{"compound": "TiSnS4", "space_group": "I-4", "method": "G0W0+BSE", "lowest direct exciton binding energy [eV]": 0.359, "E_opt (first bright exciton) [eV]": 2.553}
{"compound": "GeHfO4", "space_group": "C2221", "method": "HSE06+BSE", "lowest direct exciton binding energy [eV]": 1.385, "refractive index at λ = 589 nm from the Bethe–Salpeter equation": 1.631}
{"compound": "cubic BaSrAlNbO6", "space_group": "F-43m", "method": "HSE06+BSE", "lowest direct exciton binding energy [eV]": 0.771, "refractive index at λ = 589 nm from the Bethe–Salpeter equation": 2.236}
{"compound": "rhombohedral CsKH2", "space_group": "R3m", "method": "HSE06+BSE", "lowest direct exciton binding energy [eV]": 0.687, "E_opt (first bright exciton) [eV]": 3.005, "refractive index at λ = 589 nm from the Bethe–Salpeter equation": 2.072}
{"compound": "orthorhombic C4H11NO2Te", "space_group": "Pmn2_1", "system": "at 3 GPa", "method": "HSE06+BSE", "lowest direct exciton binding energy [eV]": 0.879, "refractive index at λ = 589 nm from the Bethe–Salpeter equation": 1.966}
{"compound": "monoclinic C7H5P", "space_group": "Pc", "system": "-0.5% uniaxial strain along [010]", "method": "HSE06+BSE", "remark": "doubtful: the cell may not be fully relaxed", "lowest direct exciton binding energy [eV]": 1.648}
{"compound": "hexagonal Ba3B2Hf3O12", "space_group": "P-62m", "method": "HSE06+BSE", "lowest direct exciton binding energy [eV]": 0.696, "refractive index at λ = 589 nm from the Bethe–Salpeter equation": 1.939}
{"compound": "rhombohedral CaSc2ZrO6", "space_group": "R3", "system": "+2.4% shear strain between [11-20] and [0001]", "method": "HSE06+BSE", "lowest direct exciton binding energy [eV]": 0.894, "E_opt (first bright exciton) [eV]": 5.300, "refractive index at λ = 589 nm from the Bethe–Salpeter equation": 2.132}
{"compound": "monoclinic C3ClN", "space_group": "P2_1/m", "method": "HSE06+BSE", "lowest direct exciton binding energy [eV]": 2.948, "E_opt (first bright exciton) [eV]": 4.353}
{"compound": "tetragonal sodium cadmium orthophosphate", "space_group": "I-4", "system": "+1.5% biaxial strain in the (100) plane", "method": "HSE06+BSE", "lowest direct exciton binding energy [eV]": 1.214, "E_opt (first bright exciton) [eV]": 4.435, "refractive index at λ = 589 nm from the Bethe–Salpeter equation": 1.668}
{"compound": "rhombohedral SrCaZrPbO6", "space_group": "R3", "system": "+1.6% uniaxial strain along [1-100], other dimensions held", "method": "G0W0+BSE", "lowest direct exciton binding energy [eV]": 0.504, "refractive index at λ = 589 nm from the Bethe–Salpeter equation": 2.345}
{"compound": "rhombohedral thallium(I) hexafluoroantimonate", "space_group": "R-3m", "method": "HSE06+BSE", "lowest direct exciton binding energy [eV]": 2.075, "E_opt (first bright exciton) [eV]": 4.178, "refractive index at λ = 589 nm from the Bethe–Salpeter equation": 1.745}
{"compound": "rhombohedral Rb2CaSe2O8", "space_group": "R-3m", "system": "-0.75% biaxial strain in the (0001) plane", "method": "HSE06+BSE", "lowest direct exciton binding energy [eV]": 1.762, "refractive index at λ = 589 nm from the Bethe–Salpeter equation": 1.748}
{"compound": "orthorhombic SiS2", "space_group": "Ibam", "system": "+5.4% shear strain between [100] and [010]", "method": "HSE06+BSE", "lowest direct exciton binding energy [eV]": 0.971, "refractive index at λ = 589 nm from the Bethe–Salpeter equation": 2.234}
{"compound": "rhombohedral Rb3TeO3F3", "space_group": "R3", "system": "on the lattice of Cs3TeO3F3", "method": "HSE06+BSE", "lowest direct exciton binding energy [eV]": 2.813, "E_opt (first bright exciton) [eV]": 2.389}
{"compound": "tetragonal HfTiSi2O8", "space_group": "I-4m2", "method": "HSE06+BSE", "lowest direct exciton binding energy [eV]": 0.645, "E_opt (first bright exciton) [eV]": 3.872, "refractive index at λ = 589 nm from the Bethe–Salpeter equation": 2.192}
{"compound": "CsRbHfCl4Br2", "space_group": "I-4m2", "method": "HSE06+BSE", "lowest direct exciton binding energy [eV]": 1.728, "E_opt (first bright exciton) [eV]": 3.526, "refractive index at λ = 589 nm from the Bethe–Salpeter equation": 1.896}
{"compound": "cubic Li4HF3", "space_group": "Pm-3m", "system": "+1.5% uniaxial strain along [111], other dimensions held", "method": "HSE06+BSE", "lowest direct exciton binding energy [eV]": 1.660, "E_opt (first bright exciton) [eV]": 6.871, "refractive index at λ = 589 nm from the Bethe–Salpeter equation": 1.597}
{"compound": "hexagonal AlB2N3", "space_group": "P6_3mc", "system": "-1.5% biaxial strain in the (0001) plane", "method": "HSE06+BSE", "lowest direct exciton binding energy [eV]": 0.407, "E_opt (first bright exciton) [eV]": 5.942, "refractive index at λ = 589 nm from the Bethe–Salpeter equation": 2.188}
{"compound": "monoclinic Mg3MoN4", "space_group": "C2/m", "method": "HSE06+BSE", "lowest direct exciton binding energy [eV]": 0.705, "E_opt (first bright exciton) [eV]": 2.932, "refractive index at λ = 589 nm from the Bethe–Salpeter equation": 2.519}
{"compound": "hexagonal NaScO2", "space_group": "P6_3/mmc", "method": "HSE06+BSE", "lowest direct exciton binding energy [eV]": 0.990, "E_opt (first bright exciton) [eV]": 5.232, "refractive index at λ = 589 nm from the Bethe–Salpeter equation": 2.049}
{"compound": "CBrN", "space_group": "Pmmn", "system": "+1.6% biaxial strain in the (010) plane", "method": "HSE06+BSE", "lowest direct exciton binding energy [eV]": 2.578, "E_opt (first bright exciton) [eV]": 3.954, "refractive index at λ = 589 nm from the Bethe–Salpeter equation": 1.753}
{"compound": "indium orthovanadate-V", "system": "+3% biaxial strain in the (001) plane", "method": "HSE06+BSE", "lowest direct exciton binding energy [eV]": 0.420, "E_opt (first bright exciton) [eV]": 2.599}
{"compound": "1:2 ordered perovskite barium calcium tantalate", "method": "G0W0+BSE", "lowest direct exciton binding energy [eV]": 0.655, "refractive index at λ = 589 nm from the Bethe–Salpeter equation": 2.152}
{"compound": "rhombohedral LuGaB2O6", "space_group": "R-3", "system": "+3% biaxial strain in the (0001) plane", "method": "HSE06+BSE", "remark": "doubtful", "lowest direct exciton binding energy [eV]": 1.093, "E_opt (first bright exciton) [eV]": 5.759, "refractive index at λ = 589 nm from the Bethe–Salpeter equation": 1.935}
{"compound": "tetragonal Cs2InH5", "space_group": "P4/mmm", "system": "+2% uniaxial strain along [110], other dimensions held", "method": "HSE06+BSE", "lowest direct exciton binding energy [eV]": 0.602}
{"compound": "monoclinic Ca2VAsO7", "space_group": "Cm", "system": "+0.5% uniaxial strain along [100]", "method": "HSE06+BSE", "lowest direct exciton binding energy [eV]": 2.558, "E_opt (first bright exciton) [eV]": 3.452, "refractive index at λ = 589 nm from the Bethe–Salpeter equation": 1.873}
{"compound": "monoclinic CaSnCl4", "space_group": "C2/m", "method": "HSE06+BSE", "lowest direct exciton binding energy [eV]": 0.720, "refractive index at λ = 589 nm from the Bethe–Salpeter equation": 2.172}
{"compound": "monoclinic magnesium ditantalate", "space_group": "C2/m", "method": "HSE06+BSE", "lowest direct exciton binding energy [eV]": 1.253, "E_opt (first bright exciton) [eV]": 4.858, "refractive index at λ = 589 nm from the Bethe–Salpeter equation": 2.095, "experiment": "MgTa2O6 (P42/mnm): refractive index 2.18 (along c, direct focusing in a polarizing microscope)"}
{"compound": "orthorhombic BeHF", "space_group": "I2_12_12_1", "method": "HSE06+BSE", "lowest direct exciton binding energy [eV]": 1.659, "E_opt (first bright exciton) [eV]": 6.184, "refractive index at λ = 589 nm from the Bethe–Salpeter equation": 1.562}
{"compound": "cubic Sr6TiO8", "space_group": "Fm-3m", "method": "HSE06+BSE", "lowest direct exciton binding energy [eV]": 1.437, "E_opt (first bright exciton) [eV]": 3.502, "refractive index at λ = 589 nm from the Bethe–Salpeter equation": 2.002}
{"compound": "RbZnInCl6", "space_group": "P312", "system": "on the lattice of CsZnInCl6", "method": "G0W0+BSE", "lowest direct exciton binding energy [eV]": 1.342, "E_opt (first bright exciton) [eV]": 5.426, "refractive index at λ = 589 nm from the Bethe–Salpeter equation": 1.721}